Calculated properties

Calculations on Na4Ge2S5 (space group P-1) with r²SCAN yield a hole effective mass at 14° from the b axis of 1.1 m₀, a hole effective mass mh* at 21° from the (100) normal of 7.5 m₀ and a hole effective mass mh* at 2° from the (001) normal of 24 m₀. Calculations on Sr6CaZr(BO3)6 (space group R-3) with r²SCAN yield a bulk elastic modulus of 66 GPa. Calculations on Y5Co2Bi (space group I4/mcm) with r²SCAN yield a mean Y Bader volume of 19.8 Å^3, a mean Co Bader volume of 29.5 Å^3 and a mean Bi Bader volume of 44.3 Å^3. Calculations on Ga₄Al₃P₆As (space group R3m, no. 160) (at the lattice parameters of In₄Al₃P₆As) with r²SCAN yield an avg. NN distance rNN of 2.479 angstrom and a mean bond length between the Ga site and its 4 nearest neighbours of 2.490 angstrom. Calculations on Y₆Ni₂Al (space group Immm, no. 71) with r²SCAN yield a closest Ni–Ni contact distance of 2.36 angstrom, a minimum yttrium–nickel bond distance d_min of 2.75 angstrom and a minimum yttrium–aluminum bond distance d_min of 3.02 angstrom. Calculations on Ta4W2Mo3 (space group P-3m1) with GGA-PBEsol yield a wavenumber of the lowest-lying optical phonon at the Brillouin zone centre (negative if imaginary) of 101.7 cm^-1, a phonon resistivity ρph perpendicular to c at T = 300 K of 4.815 μΩ·cm, a phonon resistivity ρph parallel to c at T = 300 K of 6.228 μΩ·cm, a λep of 0.234 and an electronic mean free path at T = 300 K of 17.05 nm. Calculations on a H interstitial in Ba₄Nb₂TeO₁₂ (space group R3m, no. 160) (under the most favorable growth conditions for the defect) with r2SCAN with HSE06 band edges yield a formation energy (charge +1, Fermi level at VBM) of -2.06 eV, a formation energy (charge 0, Fermi level at VBM) of 1.27 eV and a formation energy (charge -1, Fermi level at VBM) of 3.49 eV. With r²SCAN, we obtain for Ba₄Pd₂Ag (space group Cm, no. 8) a mean Ba Bader volume of 35.8 Å^3, a mean Pd Bader volume of 38.2 Å^3 and a mean Ag Bader volume of 42.0 Å^3. Calculations on an As vacancy in Ti₂RhIrAs₂ (space group Pm, no. 6) (1b site (0.12, 0.5, 0.88), under growth conditions most favorable to the defect) with r2SCAN with HSE06 band edges (remark: further charges may be stable) yield a ΔHf (EF = E_VBM + Eg/2) of 3.76 eV. Calculations on MgZr₃ (space group Pmm2, no. 25) with MS1 yield a heat of formation of 0.07 eV/atom. With r²SCAN, we obtain for Ba₂ZnO₃ (space group C2/c, no. 15) an energy above the hull (EAH) of 0.0 meV atom⁻¹, a cohesive energy of 4.80 eV/atom and a crystal density of 6.17 g cm⁻³. With GGA-PBEsol, we obtain for AlZr4In5 (space group P4/mmm) a heat of formation of -0.26 eV/atom. With r²SCAN, we obtain for MgHfRuIr (space group F-43m) an electron occupation of the 5d subshell per hafnium atom of 3.0, a band center ε_5d − EF of occupied Hf states of -2.71 eV, an electron occupation of the 4d subshell per ruthenium atom of 7.7, a band center ε_4d − EF of occupied Ru states of -1.75 eV, an electron occupation of the 5d subshell per iridium atom of 8.2 and a band center ε_5d − EF of occupied Ir states of -2.67 eV. With r2SCAN+U, we obtain for NiRhNbO₆ (space group P4₂nm, no. 102) an elastic constant C11 of 241 GPa, an elastic constant C12 of 171 GPa, an elastic constant C13 of 154 GPa, an elastic constant C33 of 346 GPa, an elastic constant C44 of 96.6 GPa and an elastic constant C66 of 185 GPa. Calculations on Pnma Sr3GeO(010) on P21/c TaON(100) with r2SCAN+rVV10 with HSE06 band edges yield a ΔEv (Sr₃GeO relative to TaON) of 2.85 eV and a ΔEc (Sr₃GeO relative to TaON) of 0.435 eV. Calculations on C₁₂H₁₃NO₃RuSi (space group P1̄, no. 2) with r2SCAN+rVV10 yield an effective mass of electrons of 11.00 m₀. With r²SCAN, we obtain for TiGe₂O₆ (space group C2/c, no. 15) an electron density-of-states effective mass of 4.0 m₀, a conduction band effective density of states Nc at 300 K of 2e+20 cm^-3, an energy separation to the next conduction band of 0.03 eV, an effective mass (holes) of 3.2 m₀, a density-of-states mass md* for holes of 4.3 m₀ and an effective valence band density of states (300 K) of 2.3e+20 cm^-3. Calculations on TcClF₃ (space group Cmmm, no. 65) with r2SCAN+rVV10 yield a heat of formation of -1.96 eV/atom. With r²SCAN, we obtain for LaPd2Al8 (space group C2/m) a volume-specific absorption cross-section σ_abs/V of a small sphere in H₂O (400–700 nm) of 12 μm²/μm³ and a volume-specific absorption cross-section σ_abs/V of a small sphere in H₂O (700–1350 nm) of 4.1 μm²/μm³. Calculations on Cs₃Ce₃ThTe₈ (space group R3̄m, no. 166) with r2SCAN+rVV10 yield a mean Cs Bader volume of 41.0 Å^3, a mean Ce Bader volume of 23.1 Å^3, a mean Th Bader volume of 24.3 Å^3 and a mean Te Bader volume of 51.9 Å^3. With optB86b-vdW, we obtain for Ti₂NbPt (space group Fm3̄m, no. 225) an average DOS within approximately ±0.2 eV of the Fermi level of 1.010 states/eV per atom and a mean magnitude of the group velocity on the Fermi surface of 2.867 10⁵ m/s. With GGA-PBEsol, we obtain for Sc₂Sn₂O₇ (space group C2/m, no. 12) an isotropic shear modulus μ (Hill approximation) of 39.45 GPa, a polycrystalline Young's modulus (Hill) of 106.4 GPa, a maximum zone-centre phonon frequency ω_max of the modelled cell of 943.1 cm^-1, a Poisson's ratio (Voigt–Reuss–Hill average) of 0.349, a polycrystalline longitudinal elastic wave velocity vl of 6.059 km s⁻¹ and a transverse sound velocity vt of the polycrystalline aggregate of 2.920 km s⁻¹. With an estimate of Ce³⁺'s light (PBEsol ΔSCF and a learned potential's force constants), we obtain for La₂YB₃O₉ (space group C2/c, no. 15) an estimated Ce³⁺ Stokes shift of 0.16 eV and an estimated bandwidth of each component of the Ce³⁺ emission doublet at 300 K of 173 meV. Calculations on YHg₃ (space group P6₃/mmc, no. 194) with HSE yield an average DOS within approximately ±0.4 eV of the Fermi level of 0.433 states/eV per atom.